vdW-DF3-opt2 run on CsLiSO4 (space group Pnma, No. 62) finished: unit cell dimension a = 8.540 Å, lattice parameter b = 5.447 Å, unit-cell parameter c = 9.576 Å; vs expt.: a = 8.809, b = 5.449, c = 9.444 Å (diffraction, on the paper's own axes)